* MgMn5As4 (space group No. 8): r2SCAN density 4.68 g/cm³, cohesive energy 3.37 eV/atom
* Ti2MoB4 (space group No. 25): r2SCAN volume 9.5 Å³/atom
* antifluorite lithium selenide (space group No. 225): PBEsol mean electron effective mass 0.37 m_e
* GaB2F7 (space group No. 1): r²SCAN+D4 formation energy -2.77 eV/atom
* UOsIrSi2 (space group No. 129): r2SCAN net magnetic moment 0.00 μB/atom
* RaWO4 (space group No. 88): HSE06 calculated band gap 6.43 eV
* hexagonal rhenium diboride (space group No. 194), external pressure of 16 GPa: PBEsol change in volume -4.112 %
* Lu2Pt2Pb (space group No. 127): PBE formation energy -0.99 eV/atom
* Li2AuVS4 (space group P-42m), temperature: 300: Boltzmann equation in PBEsol mean lattice thermal conductivity at 300 K by the Boltzmann equation in PBEsol 2.29 W/(m K)
* vanadium(V) oxide (space group No. 43): r2SCAN volume 20.0 Å³/atom; vs observed: V2O5 (Pmmn): volume 12.91 Å³/atom (diffraction)
* Heusler LiAg2Sn: r2SCAN density 7.82 g/cm³, energy above competing phases 9 meV/atom, cohesive energy 2.84 eV/atom, states at Fermi level 0.23 per eV per atom
* InAl2As3 (space group No. 156), cell parameters taken from InAl2Sb3: HSE06 calculated smallest direct gap 0.198 eV
* Al3PN2 (space group No. 119): PBEsol lowest optical phonon at the zone centre (negative if imaginary) 172.3 cm⁻¹
* MgZn2S3 (space group No. 119), cell parameters taken from CdZn2S3: PBE0@PBE calculated band gap 4.23 eV
* lutetium oxychloride (space group No. 129): optB86b-vdW formation energy -3.21 eV/atom; vs observed: LuOCl (phase not stated): formation enthalpy -990 kJ/mol (298 K)
* Hf2SSe3 (space group C2/m), sheet, 1 layer: HSE06@PBE surface ionization energy 6.09 eV